Calculated properties

orthorhombic ZnSnSe2 (Pmmn, no. 59)
functional: HSE06
computed energy band gap: 0.47 eV

orthorhombic RhTiZr (Imma, no. 74)
functional: r2SCAN
ε_1 at 633 nm: -0.09
dielectric loss factor ε″ at 633 nm wavelength: 26

tetragonal InIr4La2As3 (P-4m2, no. 115)
functional: r2SCAN
reflectivity at 450 nm: 46 %
reflectivity at 550 nm: 45 %
reflectivity at 633 nm: 47 %
reflectivity at 650 nm: 47 %

Cs2Pb2TeS2 (C2/m)
functional: r2SCAN+rVV10
electron effective mass at 25° from [101]: 0.37 m₀
electron effective mass along the b axis: 0.44 m₀
electron effective mass at 5° from [10−1]: 1.2 m₀

Hf2ZrIn3 (Cmmm)
functional: r2SCAN
V/N: 21.5 Å³ per atom

monoclinic Rh2Zr6Sc (C2/m, no. 12)
functional: r2SCAN
elastic constant C11: 170 GPa
elastic constant C12: 76.7 GPa
elastic constant C13: 60.0 GPa
elastic constant C22: 156 GPa
elastic constant C23: 70.1 GPa
elastic constant C33: 161 GPa

Bi2CoGaO6 (Cm)
functional: r2SCAN+U shifted to the HSE06 gap
refractive index along a* (λ = 589 nm): 2.35
n_b(589 nm): 2.40
refractive index along the c axis at 589 nm: 2.46

orthorhombic BiSnLa (Cmcm, no. 63)
functional: r2SCAN+rVV10
unscreened intraband plasma energy: 4.65 eV
lowest principal unscreened plasma frequency: 1.85 eV
ħω of the lowest plasmon: 13.19 eV
total solar absorptance of an opaque surface: 42 %
visible light transmittance of a 10 nm film: 31 %
bandwidth of hyperbolic dispersion: 0.00 eV

orthorhombic CuLaCaSSe2 (Cmcm, no. 63), Vac_La^{0} defect, pure-element reservoirs, 36-atom supercell
functional: BEEF-vdW
remark: doubtful: it includes the strain energy of another functional's geometry
formation energy: 6.93 eV

tetragonal PtPdTaTi (P4mm, no. 99)
functional: r2SCAN
D(E_F) with spin-orbit interaction: 0.51 per eV per atom

Fm-3m RbCl(110) on P-4m2 HgCdTe2(100) [zincblende (110)], fit 2
functional: r2SCAN+rVV10
work of separation: 0.456 J m-2
shortest interatomic distance across the interface: 2.70 Å
interfacial dipole energy: -1.51 eV

Ba2GdCu3O6 (P4/mmm)
functional: r2SCAN+U
crystallographic density D_x: 6.70 g cm⁻³
E_hull (compound itself excluded from the hull): -15 meV per atom

Na3WO4F (Pnma)
functional: r2SCAN
V_zz(W): 0.94 ×10²¹ V/m²
asymmetry parameter η of the W EFG tensor: 0.85
V_zz(F): -1.68 ×10²¹ V/m²
asymmetry parameter η of the F EFG tensor: 0.06

hexagonal CaBaSi (P-62m, no. 189)
functional: r2SCAN
V_zz(Ba): 13.8 ×10²¹ V/m²
asymmetry parameter η of the Ba EFG tensor: 0.11
magnitude of e²qQ/h at the Ba site: 78.5 MHz
highest pure quadrupole resonance frequency of barium: 39.3 MHz
V_zz(Ca): 1.66 ×10²¹ V/m²
asymmetry parameter η of the Ca EFG tensor: 0.12

InTaO3 (C2/m)
functional: HSE06
remark: doubtful
hole effective mass (harmonic mean over directions): 1.501 m₀

tetragonal NiLaO2 (P4/mmm, no. 123), temp. 300 K
functional: r2SCAN+U
κ_L: 6.9 W/mK
isotope-pure lattice thermal conductivity (LTC): 7.0 W/mK
lattice thermal conductivity at a grain size of 100 nm: 5.5 W/mK
phonon thermal diffusivity: 2.5 mm²/s
isochoric heat capacity per unit volume: 2.70 MJ/(m³ K)
specific-heat-weighted anharmonic phonon linewidth in percent of frequency: 3.5

orthorhombic AlRh2La2 (Immm, no. 71)
functional: r2SCAN
V/N: 22.3 Å³ per atom

tetragonal AlWIr2 (P4/mmm, no. 123)
functional: r2SCAN
maximum ρλ over the transport axes: 14.2 ×10⁻¹⁶ Ω m²

SrIrGa4 (Pmma)
functional: r2SCAN
enthalpy of formation: -0.53 eV/atom

orthorhombic Zr2UF11 (Ibam, no. 72)
functional: HSE06
computed energy band gap: 2.03 eV

tetragonal Zn2In (I4/mmm, no. 139)
functional: PBEsol
density of states within about 0.2 eV of the Fermi energy: 0.291 states/eV per atom
stiffness matrix element C11: 83.46 GPa
stiffness matrix element C12: 60.74 GPa
stiffness matrix element C13: 41.46 GPa
stiffness matrix element C33: 105.7 GPa
stiffness matrix element C44: -5.07 GPa

monoclinic UGaBr5 (C2/c, no. 15)
functional: HSE06
magnitude of the largest U magnetic moment within atomic spheres: 1.94 μ_B

tetragonal InPd2Au (I4/mmm, no. 139)
functional: r2SCAN
enthalpy of formation: -0.47 eV/atom

alpha-BeCl2 (Ibam)
functional: PBE+D3
enthalpy of formation: -1.49 eV/atom
experiment: formation enthalpy -490 kJ/mol (powder, 298 K, reaction calorimetry)